{"compound": "VPd₂Pt", "space_group": "P4/mmm", "system": "-2.4% biaxial strain in the (100) plane", "method": "r2SCAN", "density of states within about 0.2 eV of the Fermi energy [states/eV per atom]": 0.786, "average band velocity magnitude at EF [10⁵ m/s]": 3.045, "spin polarization around the Fermi energy [%]": 71.38, "largest local spin magnetic moment μ_spin [μB]": 1.616, "energy difference ΔE with respect to the unstrained lattice [meV/atom]": 16.68, "direction-averaged in-plane stress σip (positive for tension) [GPa]": -6.800}
{"compound": "amorphous 60.1SiO₂–23.8Al₂O₃–16.1B₂O₃ (mol%)", "method": "r2SCAN", "remark": "a learned potential made the glass", "ε(0)": 4.853}
{"compound": "Ca₂Au₂AsP", "space_group": "P3m1", "method": "PET-MAD-S 1.6 (machine-learned potential)", "remark": "doubtful; without LO-TO splitting", "top zone-centre optical mode [cm⁻¹]": 216}
{"compound": "cubic GaAs(111)B on cubic AlAs(111)A, lattice match 3", "method": "r2SCAN+rVV10", "work of separation (WoS) [J/m^2]": 2.27, "shortest interatomic distance across the interface [Å]": 2.45}
{"compound": "TaTiPtAl₃", "space_group": "P3̄m1", "system": "P-3m1 order with 62% unlike pairs", "method": "PBEsol", "calculated Eg [eV]": 0.00}
{"compound": "GaIrS(011) surface", "space_group": "Pmn2₁", "system": "a half layer of S termination above Ga and Ir, from the bulk band edges", "method": "r2SCAN", "VBM depth below vacuum [eV]": 5.58}
{"compound": "InTe", "space_group": "Fm-3m", "method": "Eliashberg theory (on r2SCAN's linear response, with PBEsol's spin-orbit correction)", "r2SCAN electronic specific heat coefficient γ, including any spin-orbit correction [mJ/(mol K²)]": 3.77, "anisotropic Migdal–Eliashberg critical temperature Tc (r²SCAN, SOC-corrected where applicable) [K]": 3.6, "electron-phonon mass enhancement parameter λ": 0.81, "isotropic Eliashberg Tc (r2SCAN, SOC-corrected where applicable) [K]": 3.5, "relative spread of the superconducting gap over the Fermi surface (r2SCAN, with any SOC correction) [%]": 26, "clean-limit London penetration depth (r2SCAN, with any spin-orbit correction) [nm]": 40, "expt.": "electron–phonon coupling constant = 0.78 (polycrystal, by McMillan's formula, McMillan equation from Tc and calorimetric Debye temperature)"}
{"compound": "C₂₈H₃₀MnN₆O₈S₂", "space_group": "P1̄", "method": "HSE06", "calculated Eg [eV]": 1.55}